Computed values

R-manganese dioxide / r2SCAN+U / maximum magnetic moment on an individual atom: 2.59 Bohr magnetons / μ0M: 0.00 T / magnetic energy difference ΔE = E_other − EFM (lowest-energy other order): -25.4 meV per magnetic atom [observed: MnO2 (P42/mnm): ordered moment 2.34 μB (for Mn)]
Ti2NbC2N (I4mm) / r2SCAN / C33: 573.8 GPa / C44: 191.4 GPa / Drude plasma energy ħω_p averaged over directions: 5.926 eV / Drude plasma frequency for light polarized in the basal plane: 6.253 eV / intraband plasma frequency ωp (E ∥ c): 5.210 eV / ⟨ρλ⟩ (orientational average): 9.253 10⁻¹⁶ Ω m²
tetragonal Sr4H4BrCl3 (#107) / PBEsol / ρ: 3.859 g/cm³ / mean nearest-neighbour distance: 2.665 Å / a: 5.786 Å / c-axis length: 13.90 Å / mean interatomic distance between chlorine and its 9 nearest neighbouring atoms: 3.119 Å / mean interatomic distance between bromine and its 9 nearest neighbouring atoms: 3.150 Å
monoclinic Li2V3WO8 (#12) / r2SCAN+U / ρ: 5.29 g/cm³ / decomposition energy ΔEd (compound minus competing phases): 28 meV atom⁻¹
orthorhombic tin monoxide (#31), under +2.25% shear between [001] and [100] / r2SCAN+D3(BJ) / calculated lowest direct bandgap: 2.185 eV [observed: unstrained SnO (P4/nmm): smallest direct gap 2.27 eV]
half-Heusler HfNiSi / PET-OMat-S (machine-learned potential) / Hill shear modulus: 94.28 GPa / Hill-averaged Young's modulus: 236.3 GPa / C11: 293.8 GPa / C12: 92.59 GPa / C44: 90.29 GPa / νH: 0.253
10^19.85 cm⁻³ Ta-doped WSe2 from growth at 600 °C and anion share 0.15 / r2SCAN (remark: in holes, at the solubility limit) / log10 of the doping limit in cm⁻³: 20.58
CsZnGaSe3 (Amm2) / r2SCAN / ρ: 4.88 g/cm³ / decomposition energy ΔEd (compound minus competing phases): 38 meV atom⁻¹ / cohesive energy Ec: 3.13 eV atom⁻¹
cubic strontium titanate (#221) / GW (G₀W₀@PBE) / calculated Eg: 3.39 eV [observed: band gap 3.2 eV (cubic perovskite)]
zinc-blende GaN (F-43m), (110) surface, 9.5 Å film / PBE0@PBE / calculated lowest direct bandgap: 3.526 eV [observed: bulk GaN (β, F-43m): band gap 3.23 eV (300 K, direct)]
tetragonal Na4Fe2BeAs4 (#121) / r2SCAN+rVV10 / calculated min. direct gap: 0.69 eV
monoclinic TlMnTe2 (#12) / r2SCAN / ρ: 6.40 g/cm³ / decomposition energy ΔEd (compound minus competing phases): 23 meV atom⁻¹ / cohesive energy Ec: 2.88 eV atom⁻¹
rhombohedral B4C3 (#166) / PBEsol (remark: without LO-TO splitting) / ω_max(Γ): 1205 1/cm
Cu3Au-type ZrIr3 / LDA / electronic DOS in a window of about ±0.2 eV centered on the Fermi energy: 0.667 states/eV per atom / mean Fermi velocity ⟨vF⟩: 5.395 10⁵ m/s
trigonal CdIn2Cl6 (#149) / r2SCAN+rVV10 / calculated Eg: 2.54 eV
Ti8MoIr (P4/m) / r2SCAN / calculated Eg: 0.00 eV